Formula  Symmetry  System  lab value  Functional  Remark  top zone-centre optical mode [cm-1]
RePd2Co  I4/mmm  -  -  PET-OMat-S (machine-learned potential)  without LO-TO splitting  252
Mg2Cd3S3Se2  R3m  +3% biaxial strain in the (0001) plane  -  hybrid DFT (HSE06)  without LO-TO splitting  357
alpha-Na$_2$S$_2$  P$\bar{6}$2m, no. 189  -  Na2S2 (P63/mmc): highest zone-centre phonon 450 cm⁻¹ (powder, Raman)  DFT (r2SCAN)  without LO-TO splitting  480
Ga$_3$Al$_2$N$_4$P  R3m, no. 160  (10$\bar{1}$0)-plane biaxial strain: -0.5%  -  PET-OMAD-S (machine-learned potential)  without LO-TO splitting  746
CsMgIrCl6  P312  -  -  DFT (r2SCAN)  without LO-TO splitting  325
YBiSe$_3$  P2$_1$/m, no. 11  -  -  r2SCAN+rVV10  without LO-TO splitting  213
Cu$_2$ZnI$_4$  I$\bar{4}$2m, no. 121  -  -  DFT (r2SCAN)  without LO-TO splitting  171
MnNi$_3$Ga$_2$  P$\bar{3}$m1, no. 164  -  -  DFT (r2SCAN)  without LO-TO splitting  265
MgYAu$_2$Hg$_2$  P$\bar{3}$m1, no. 164  -  -  hybrid DFT (HSE06)  without LO-TO splitting  227
InNbO$_4$  F$\bar{4}$3m, no. 216  -  InNbO4 (P2/c): highest zone-centre phonon 817 cm⁻¹ (powder, Raman spectroscopy)  SevenNet-0 (machine-learned potential)  without LO-TO splitting  968
C$_{12}$H$_{11}$Cl$_3$CoN$_6$  P$\bar{1}$, no. 2  1 GPa  -  rVV10  without LO-TO splitting  3286
ordered HfS$_{0.5}$SeTe$_{0.5}$  P3m1, no. 156  -  -  rev-vdW-DF2  without LO-TO splitting  292
SrRuTeO$_6$  P312, no. 149  20 GPa  -  DFT (r2SCAN)  without LO-TO splitting  757
Hg5SSe3Te  R3m  -  -  DFT (r2SCAN)  without LO-TO splitting  248
Hf$_2$N$_2$Se  P$\bar{3}$m1, no. 164  -  -  DFT (r2SCAN)  without LO-TO splitting  599
InAlS2  C2/c  -  -  DFT (PBEsol)  without LO-TO splitting  493
Au2CuSnTe4  I-42m  -  -  PET-MAD-S 1.6 (machine-learned potential)  without LO-TO splitting  172
Zr2Si  I4/mcm  -  -  DFT (PBEsol)  without LO-TO splitting  340
2H-WS2  P63/mmc  +2.25% shear strain between [0001] and [1-100]  unstrained WS2 (P63/mmc): highest zone-centre phonon 438.3 cm⁻¹ (powder, 300 K, infrared reflectance)  rev-vdW-DF2  without LO-TO splitting  433
CsIrTe$_2$  R$\bar{3}$m, no. 166  +2.25% [0001] uniaxial strain, lateral dimensions fixed  -  r2SCAN+D3(BJ)-ATM  without LO-TO splitting  172
CrSnRuO$_6$  P4$_2$nm, no. 102  -  -  r2SCAN+U  without LO-TO splitting  762
Se2S  C2  -  -  r2SCAN+rVV10  without LO-TO splitting  331
SbGa4NAs4  R3m  -  -  PET-MAD-S 1.6 (machine-learned potential)  without LO-TO splitting  488
Li(NH3)BH4  Pnma  -  -  r2SCAN+rVV10  has imaginary modes; without LO-TO splitting  3552
MgGaAlSeS2Te  P1  +1.6% biaxial strain in the (001) plane, other dimensions held  -  DFT (PBEsol)  without LO-TO splitting  423
CuCd$_2$ScTe$_4$  I$\bar{4}$2m, no. 121  -  -  DFT (PBEsol)  without LO-TO splitting  238
Zr$_3$Pb  P6$_3$/mmc, no. 194  keeping the Zr$_3$Ga lattice  -  PET-OMAD-S (machine-learned potential)  without LO-TO splitting  220
Zn$_6$S$_2$TeSe$_3$  P1, no. 1  +0.75% strain applied along the [001] axis  -  DFT (PBEsol)  without LO-TO splitting  309
MgHfMoO$_6$  P4$_2$nm, no. 102  -  -  DFT (r2SCAN)  has imaginary modes; without LO-TO splitting  855
ZrAl$_2$  P6/mmm, no. 191  -  -  DFT (PBEsol)  without LO-TO splitting  410
NiAs-type TiTe  P63/mmc  -  -  DFT (PBEsol)  without LO-TO splitting  245
Ca$_2$Rh$_3$Co$_2$B$_4$  Fmmm, no. 69  -  -  DFT (PBEsol)  without LO-TO splitting  722